Calculated properties

Q: What does DFT-r2SCAN give for Nb2Ni3B2 [Cmmm]?
A: The elastic constant (C11) is 372 GPa, the elastic constant (C12) is 163 GPa, the elastic constant (C13) is 203 GPa, the elastic constant (C22) is 401 GPa, the elastic constant (C23) is 176 GPa and the elastic constant (C33) is 343 GPa.

Task: estimate the r2SCAN with spin–orbit coupling result for n-type conduction in W2ZrO8 [No. 164].
Answer: highest power factor over relaxation time (with a coefficient of at least 100 microvolt per K, 300 K) 8.4 ×10¹⁰ W/(m K² s)

Task: estimate the DFT-PBEsol result for Cu2YGeP [No. 107].
Answer: density of states within about 0.2 eV of the Fermi level 0.462 states/eV per atom

Task: estimate the DFT-r2SCAN result for Pt5Pr [No. 191].
Answer: interband ε2 (0.5 eV) 52, interband ε2 (0.75 eV) 40, interband ε2 (1 eV) 53, interband ε2 (1.25 eV) 38, interband ε2 (1.5 eV) 31 and interband ε2 (2 eV) 25

Q: What does DFT-r2SCAN give for Sn4Cu4Zr3 [No. 71]?
A: The calculated band gap is 0.00 eV.

Task: estimate the r2SCAN+U result for MoCrBa2O6 [No. 139].
Answer: elastic constant (C11) 310 GPa, elastic constant (C12) 87.5 GPa, elastic constant (C13) 101 GPa, elastic constant (C33) 325 GPa, elastic constant (C44) 97.3 GPa and elastic constant (C66) 98.3 GPa

Q: What does DFT-r2SCAN give for FeBON [No. 129]?
A: The absorption of a small sphere in water (400 to 700 nm) is 12 μm²/μm³ and the absorption of a small sphere in water (700 to 1350 nm) is 3.7 μm²/μm³.

Q: What does r2SCAN+rVV10 give for Nb(100) [Im-3m] on NiSi3P4(100) [I-42m]?
A: The shortest distance across is 2.40 Å and the interface dipole is -1.16 eV.

Q: What does r2SCAN+rVV10 give for La2SiBr2 [No. 166]?
A: The volume is 33.4 Å³/atom.

Task: estimate the DFT-r2SCAN result for In5ZnCo6 [No. 65].
Answer: mean Bader charge (Co) -0.25 e, mean Bader charge (Zn) 0.16 e and mean Bader charge (In) 0.27 e

Q: What does DFT-r2SCAN give for NaFeAs [P4/nmm] (at 300 K)?
A: The cubic forces at classical thermal displacements percent of harmonic is 22, the four phonon percent of heat carrying phonons scattering is 16 and the tunnelling percent of conductivity is 2.

Q: What does DFT-r2SCAN give for ZrSnO4 [C2/c]?
A: The gap slope with pressure is 29.3 meV/GPa, the calculated gap slope with log volume is -5.85 eV and the hydrostatic bulk modulus is 199 GPa.

Q: What does DFT-r2SCAN give for TiS2O8 [No. 146]?
A: The static permittivity is 15.3.

Task: estimate the DFT-r2SCAN result for Co4ZrHfB4 [No. 123].
Answer: shear modulus 176 GPa, Young's modulus 428 GPa, Poisson ratio 0.22, density 9.01 g/cm³, hydrostatic bulk modulus 251 GPa and universal anisotropy index 0.31

Q: What does r2SCAN+rVV10 with HSE06 band edges give for CuBS2(110) [I-42d] contacted by Ta3B2(111) [P4/mbm] (remark: this method failed a lab check: a barrier's change between two metals on one substrate)?
A: The electron barrier is 1.19 eV and the hole barrier is 1.55 eV.

Task: estimate the DFT-r2SCAN result for Zr5CaC3 [No. 11].
Answer: volume 18.8 Å³/atom

Task: estimate the BLYP result for B2 RhHf.
Answer: lattice constant a 3.315 Å
In the lab, it shows a = 3.227 Å (diffraction).

Q: What does HSE06 with spin–orbit coupling give for Hg2CdTeSe2 [Cmc21]?
A: The undoped conductivity over relaxation time (c, 300 K) is 0.0044 ×10¹⁸ per Ω m s, the undoped conductivity over relaxation time (c, 600 K) is 0.19 ×10¹⁸ per Ω m s and the undoped conductivity over relaxation time (c, 900 K) is 0.76 ×10¹⁸ per Ω m s.

Q: What does M05-2X give for GaBPSb [No. 24] (remark: doubtful: the k-points may have missed a band edge, or a crossing of bands)?
A: The calculated band gap is 2.75 eV.

Task: estimate the DFT-r2SCAN result for SnInMg6 [No. 123].
Answer: plasma frequency 6.91 eV, rms Fermi velocity 10.6 ×10⁵ m/s, resistivity times mean free path 11.4 ×10⁻¹⁶ Ω m², lowest plasma frequency 6.69 eV, highest plasma frequency 7.02 eV and resistivity times mean free path along best axis 11.1 ×10⁻¹⁶ Ω m²

Task: estimate the DFT-r2SCAN result for In9Mg3Ca [No. 12].
Answer: reflectance (450 nm) 83 %, reflectance (550 nm) 82 %, reflectance (633 nm) 80 % and reflectance (650 nm) 80 %

Q: What does DFT-r2SCAN give for AgCsP2O6 [No. 14]?
A: The calculated least direct gap is 3.44 eV.

Task: estimate the DFT-r2SCAN result for InGa2Ge [P4/mmm] (remark: doubtful).
Answer: density of states within about 0.2 eV of the Fermi level 0.362 states/eV per atom and mean Fermi velocity 12.43 10⁵ m/s

Task: estimate the DFT-PBEsol result for Ge3SiC2 [No. 8].
Answer: energy of formation 0.42 eV/atom

Task: estimate the r2SCAN+rVV10 result for Sb2Se2S [R-3m].
Answer: energy above hull 24 meV/atom, cohesive energy 3.09 eV/atom, density 5.50 g/cm³ and formation energy with spin-orbit coupling -0.266 eV/atom

Task: estimate the DFT-r2SCAN result for Ca2Ni12Ge7 [P-6].
Answer: states at the Fermi level per eV per atom of its element (Ca 3d) 0.49, states at the Fermi level per eV per atom of its element (Ni 3d) 0.69, states at the Fermi level per eV per atom of its element (Ge 4s) 0.066 and states at the Fermi level per eV per atom of its element (Ge 4p) 0.43

Q: What does DFT-r2SCAN give for V2RhSrO8 [No. 164]?
A: The reflectance (450 nm) is 16 %, the reflectance (550 nm) is 16 %, the reflectance (633 nm) is 14 % and the reflectance (650 nm) is 14 %.

Q: What does r2SCAN+rVV10 give for C19H15NO2S [No. 2]?
A: The field gradient Vzz (N) is -8.41 ×10²¹ V/m², the field gradient's asymmetry (N) is 0.23, the quadrupole coupling size (N) is 4.16 MHz, the highest NQR line (N) is 3.36 MHz, the field gradient Vzz (S) is 5.69 ×10²¹ V/m² and the field gradient's asymmetry (S) is 0.12.

Q: What does DFT-HSE06 give for the point defect Cd_Cu in wurtz-stannite CdCu2SiSe4 (remark: further charges may be stable)?
A: The transition level above valence band (+1/0) is 1.55 eV and the transition level below conduction band (+1/0) is 0.02 eV.

Q: What does N12 give for the neutral point defect Vac_Ta in Rh2V3Ta3 [No. 155] (32 atoms per supercell)?
A: The density of states within about 0.4 eV of the Fermi level is 1.042 states/eV per atom.

Task: estimate the DFT-r2SCAN result for Ti2WSn [P4/mmm].
Answer: mean Bader basin volume (Ti) 10.8 Å³, mean Bader basin volume (W) 23.6 Å³ and mean Bader basin volume (Sn) 22.9 Å³

Q: What does DFT-PBEsol give for IrLaGeN [No. 129]?
A: The energy of formation is -0.94 eV/atom.